At the r²SCAN level, Ba3ScSb2O9 (space group P-3m1) shows an average volume per atom of 14.3 A^3/atom.
According to r2SCAN+rVV10, ordered CdS0.75Te0.25 (space group #8) (uniaxial strain ε = -1% along [100]) has an average volume per atom of 27.1 A^3/atom.
According to r²SCAN, ZrPt (space group Pnma) has an average volume per atom of 19.1 A^3/atom. Experimentally, ZrPt (Pm-3m) has a volume of 18.13 Å³/atom (diffraction).
At the vdW-DF3-opt2 level, AlIr6Ti5 (space group #71) shows an average volume per atom of 14.6 A^3/atom.
At the r2SCAN+U level, K2PuCl4F2 (space group P-1) shows an average volume per atom of 25.8 A^3/atom.
According to r2SCAN+rVV10, GeSe2O6 (space group #147) has an average volume per atom of 13.2 A^3/atom.
According to r²SCAN, GaCr3TiSe8 (space group R3m) has an average volume per atom of 21.9 A^3/atom.
According to r2SCAN0, FeSi-type CrSi has an average volume per atom of 12.7 A^3/atom. Measurements on it find a volume of 12.33 Å³/atom (diffraction).
According to PET-MAD-S 1.6 (machine-learned potential), V4C3 (space group Cmmm) has an average volume per atom of 9.8 A^3/atom.
At the r²SCAN level, Os4CeAs12 (space group #204) shows an average volume per atom of 18.4 A^3/atom.
According to r²SCAN, Hf4MnRu5 (space group P4/mmm) has an average volume per atom of 16.3 A^3/atom.
At the r2SCAN+rVV10 level, Ca2GeSe4 (space group Ama2) shows an average volume per atom of 26.1 A^3/atom.
According to r²SCAN, Ni4Hf4Si7 (space group #139) has an average volume per atom of 13.9 A^3/atom.
At the rSCAN level, Al3InP3Sb (space group #25) shows an average volume per atom of 23.7 A^3/atom.
According to MS1, NiRb2Br5 (space group #107) has an average volume per atom of 36.2 A^3/atom.
At the LDA level, MoTi3Si2 (space group #42) shows an average volume per atom of 14.4 A^3/atom.